ceria (ceric oxide) (external pressure of 2 GPa) was studied in HSE06, where its computed smallest direct gap equals 3.788 eV. When CeO2 (cubic fluorite, Fm-3m) at ambient pressure is measured, the smallest direct gap is 3.27 eV (powder, UV-vis absorption).